{"compound": "Hf1 In2 S3", "space_group": "P2_1/m", "method": "HSEsol", "mean atomic volume [A^3/atom]": 24.2}
{"compound": "Ca1 Ir2 Si2(101) surface", "space_group": "I4/mmm", "system": "outermost layer Si, subsurface Ir", "method": "r²SCAN", "change in distance of the outermost Si atoms from the slab midplane on relaxation [Å]": 0.21}
{"compound": "Sc6RuBi2", "space_group": "P-62m", "method": "r²SCAN", "ρλ along the worst axis [×10⁻¹⁶ Ω m²]": 42.2, "spin polarization P of the electric current [%]": 29}
{"compound": "Ir3 Lu2 Si5", "space_group": "Ibam", "method": "r²SCAN", "ρλ along the worst axis [×10⁻¹⁶ Ω m²]": 34.8}
{"compound": "O2 Sb2 Sr2 Te3", "space_group": "C2/m", "system": "hole transport", "method": "r2SCAN + SOC", "remark": "The undoped crystal's own electrons and holes change the coefficient by 10 μV/K or more up to 10¹⁹ per cm³ at 600 K and up to 10¹⁹ at 900 K, and the second set's often at heavier doping and lower temperature too. Those values hang on the gap, and on giving electrons and holes the same relaxation time. r2SCAN usually makes a gap too narrow. HSE06 gives these bands a gap of 0.53 eV", "max. power factor/τ (Seebeck magnitude ≥ 100 μV/K, T = 300 K) [×10¹⁰ W/(m K² s)]": 4.9}
{"compound": "Zn3BeO4", "space_group": "Pmn21", "system": "interstitial Zn, in the growth that favours it most", "method": "r2SCAN with HSE06 band edges", "remark": "further charges may be stable", "E_form at the VBM (q = 0) [eV]": 5.10}
{"compound": "Ag1 Au4 Sn3", "space_group": "Pmm2", "system": "uniaxial [001] strain of +2%, laterally clamped", "method": "r²SCAN", "calculated energy band gap [eV]": 0.00}
{"compound": "B2 Rh2 Y1", "space_group": "I4/mmm", "method": "r²SCAN", "450 nm reflectance [%]": 43, "550 nm reflectance [%]": 45, "633 nm reflectance [%]": 48, "650 nm reflectance [%]": 49}
{"compound": "InCoGaF6", "space_group": "C2", "method": "HSE", "ΔHf [eV per atom]": -2.48}
{"compound": "Fe1 O6 Sr2 Y1", "space_group": "Fm-3m", "method": "HSEsol", "remark": "not the ground state", "min. optical phonon freq. at Γ (imag. as negative) [cm-1]": -126.0}
{"compound": "wurtzite InAs", "space_group": "P6_3mc", "system": "ε_[11-20] = -1%, uniaxial", "measured": "unstrained InAs (F-43m): volume 27.79 Å³/atom (diffraction)", "method": "HSE", "mean atomic volume [A^3/atom]": 28.3}
{"compound": "ZnxNi1−xO (x = 0.625)", "space_group": "P6_3mc", "system": "random solid solution", "method": "r²SCAN", "mean atomic volume [A^3/atom]": 11.6}
{"compound": "CaAg2Ge2", "space_group": "I4/mmm", "method": "r²SCAN", "ΔHf [eV per atom]": -0.32}
{"compound": "Tl2UO6", "space_group": "P321", "method": "r²SCAN", "G [GPa]": 13, "Young's modulus E [GPa]": 37}
{"compound": "Cr3Ti2O12", "space_group": "Pbcn", "method": "r2SCAN+U", "nearest-neighbour Cr–O distance [Å]": 1.63, "nearest-neighbour Ti–O distance [Å]": 1.80}
{"compound": "Mg1 Mn4 S8", "space_group": "R-3m", "method": "r²SCAN", "mean atomic volume [A^3/atom]": 19.2}
{"compound": "Ag1 F6 Mg1 Y1", "space_group": "P4_2nm", "system": "F vacancy, growth environment most conducive to this defect, lattice site 4c (0.17, 0.17, 0.51)", "method": "r2SCAN with HSE06 band edges", "remark": "further charges may be stable", "ΔHf (EF = E_VBM + Eg/2) [eV]": 2.54}
{"compound": "Cu4 Er1 Zn1", "space_group": "F-43m", "method": "HSE", "calculated energy band gap [eV]": 0.00}
{"compound": "Y2Co3Ge5", "space_group": "Ibam", "method": "r²SCAN", "zz component of the Y electric-field-gradient tensor in its principal axis system [×10²¹ V/m²]": -0.49, "yttrium electric field gradient (EFG) asymmetry parameter": 0.53}
{"compound": "TiCrC2", "space_group": "P63/mmc", "method": "r²SCAN", "Ti 3d PDOS at EF (states/eV/Ti atom)": 0.11, "Cr 3d PDOS at EF (states/eV/Cr atom)": 0.16, "C 2p PDOS at EF (states/eV/C atom)": 0.028}
{"compound": "La2 O4 Pt1", "space_group": "Cmce", "method": "r²SCAN", "B0 [GPa]": 142}
{"compound": "Ga2 In1 Rh1 Sc4(10-10) surface", "space_group": "R-3m", "system": "film 4.1 angstroms in thickness", "method": "r²SCAN", "E_vac − EF [eV]": 3.46}
{"compound": "In1 Na3 O6 Sc2", "space_group": "C2/m", "method": "r²SCAN", "In NQCC (absolute value) [MHz]": 96.9, "highest In NQR frequency [MHz]": 16.2}
{"compound": "V5CoRu6", "space_group": "Cmmm", "method": "r²SCAN", "V 3d PDOS at EF (states/eV/V atom)": 0.98, "Co 3d PDOS at EF (states/eV/Co atom)": 0.89, "Ru 4d PDOS at EF (states/eV/Ru atom)": 0.43}
{"compound": "Gd2HfO5", "space_group": "Cmcm", "method": "r²SCAN", "G [GPa]": 44.7, "Young's modulus E [GPa]": 122, "Poisson's coefficient ν": 0.36, "calculated density [g/cm3]": 7.42, "bulk modulus B [GPa]": 148, "universal anisotropy factor AU": 3.1}
{"compound": "RhTh4Se2S", "space_group": "P2/m", "method": "r2SCAN+rVV10", "nearest-neighbour Rh–Th distance [Å]": 2.80, "nearest-neighbour Th–S distance [Å]": 2.86, "nearest-neighbour Th–Se distance [Å]": 3.01}
{"compound": "As2 Cu2 La1 Na1", "space_group": "P-3m1", "method": "r²SCAN", "ΔHf [eV per atom]": -0.80}
{"compound": "CaGa2I8", "space_group": "C2/m", "method": "r2SCAN+rVV10", "distance to the convex hull [meV atom⁻¹]": 9, "atomization energy per atom [eV per atom]": 2.70, "calculated density [g/cm3]": 4.19, "formation energy per atom including spin-orbit coupling [eV per atom]": -0.876}
{"compound": "H1 I1 Sr1", "space_group": "P4/nmm", "method": "r2SCAN+rVV10", "mh (∥ ab) [m_0]": 1.4, "effective hole mass along the crystallographic c axis [m_0]": 0.36}
{"compound": "Al2 Co1 Ta6", "space_group": "P-62m", "method": "r²SCAN", "optical dielectric constant (real part, 633 nm)": 3.8, "dielectric loss factor ε″ at 633 nm wavelength": 23}
{"compound": "BaAg2SiTeS3", "space_group": "Cm", "method": "r2SCAN+rVV10 shifted to the HSE06 gap", "calculated E_onset − Eg [eV]": 1.02, "photon energy at which the direct absorption coefficient reaches 10 μm⁻¹ [eV]": 3.33, "optical absorption coefficient for vertical transitions at a wavelength of 589 nm [per μm]": 0.00, "ideal solar conversion efficiency of a 0.5 micron thick PV cell without phonon-assisted absorption [%]": 5.0}
{"compound": "O9 Sr3 Ti2 Zr1", "space_group": "P-3m1", "method": "r²SCAN", "G [GPa]": 110, "Young's modulus E [GPa]": 273, "Poisson's coefficient ν": 0.25, "calculated density [g/cm3]": 5.19, "bulk modulus B [GPa]": 179, "universal anisotropy factor AU": 0.05}